DFT-r2SCAN gives SrCa₄Au₅ (No. 123) a C_abs/V of a small sphere in water (400–700 nm) of 37 μm²/μm³ and a C_abs/V of a small sphere in water (700–1350 nm) of 5.9 μm²/μm³.
DFT-r2SCAN predicts that RbCoScS₃ (No. 11) has an effective mass of electrons along the crystallographic b axis of 1.4 m_e, an electron effective mass at 12° from c* of 10 m_e and an electron effective mass m_e* at 12° from a of 34 m_e.
perturbation theory (r2SCAN) predicts that Cu₂BeSiTe₄ (No. 82) (temperature: 300, bands: hse06, carriers: holes, doping: 19) has an electronic relative permittivity ε_el provided to AMSET of 10.5.
Measurements on NaAlSe2 (C2/c) find a volume of 24.88 Å³/atom (diffraction). SevenNet-l3i5 (machine-learned potential) gives NaAlSe2 (I4/mcm) a volume per atom of 23.5 Å3/atom.
DFT-r2SCAN gives Bi2RuO5 (P21/c) a compression modulus of 75 GPa.
DFT-HSE06 predicts that a random alloy of Fe0.25Zn0.75Ta2O6 (P42/mnm) has a calculated band gap of 2.66 eV.
DFT-r2SCAN gives TiRh₂Sn₂ (No. 59) a volume per atom of 18.4 Å3/atom.
DFT-HSE06 predicts that Pt at the Sn position in Cu₃Sn (No. 194) (sublattice concentration 1/6) has a density of states within about 0.4 eV of the Fermi energy of 0.242 states/eV per atom.
DFT-r2SCAN predicts that Nb₅As₃ (No. 62) has a compression modulus of 187 GPa.
DFT-r2SCAN gives RuIrBe₂GaGe (No. 99) a compression modulus of 201 GPa.
DFT-r2SCAN gives Sr₂ZnSb₂ (No. 36) a powder SHG coefficient of 46.5 pm/V, a max. d_SHG (all polarizations parallel) of 107 pm/V and a Miller's delta of 0.059 pm/V.
DFT-r2SCAN predicts that HoCo₃B₂ (No. 191) has a nearest-neighbour Co–B distance of 2.06 Å and a nearest-neighbour Ho–B distance of 2.89 Å.